First-principles data

* yttrium iron ruthenium oxide Y2FeRuO7 (Imma), at 300 K: r2SCAN+U median mean free path of heat-carrying phonons 31 nm, thermal-conductivity-weighted median phonon group velocity 3.6 km/s, median lifetime of heat-carrying phonons 6.9 ps
* magnesium zinc sulfide MgZn3S4 (R3c): HSE06 calculated minimum vertical gap between the valence and conduction bands 2.73 eV [experiment: Zn0.75Mg0.25S (alloy, P63mc): band gap = 3.95 eV (film, 300 K, optical transmission)]
* barium niobium sulfide BaNb3S6 (P6_3/mcm): r2SCAN occupation n_5p per Ba atom 6.0, barium 5p band centre (filled states only, Fermi level at zero) -13.63 eV, occupation n_4d per Nb atom 4.1, occupation n_3p per S atom 4.6, sulfur 3p band centre (filled states only, Fermi level at zero) -3.57 eV
* yttrium silver magnesium fluoride YAgMgF6 (P4_2nm), H in an interstitial position (H_i): r2SCAN with HSE06 band edges (+/−) charge transition level above the VBM 2.76 eV, (+/−) charge transition level below the CBM 2.17 eV
* CaNi9Sn2 (P4/mbm): r2SCAN DOS at the Fermi level 0.68 per eV per atom
* HfZrS3Te (Cm), +1.5% biaxial strain in the (100) plane: rVV10 (remark: doubtful: the gap is so narrow that the bands may be crossed or inverted) calculated bandgap energy 0.12 eV
* MgZn4Se5 (P3m1): HSE06 calculated minimum vertical gap between the valence and conduction bands 2.51 eV, calculated band gap with SOC 2.37 eV
* Np2AsN2 (P-3m1): r2SCAN saturation magnetic polarisation J_s 0.67 T, spin polarisation at the Fermi level 100 %